{"formula": "Li3Sb", "sg": "Fm-3m", "observed": "volume 17.64 Å³/atom (diffraction)", "xc": "SCAN", "average volume per atom [Å³/atom]": 17.5}
{"formula": "CaCsGeSe3", "sg": "Cm", "xc": "PBE", "average volume per atom [Å³/atom]": 34.0}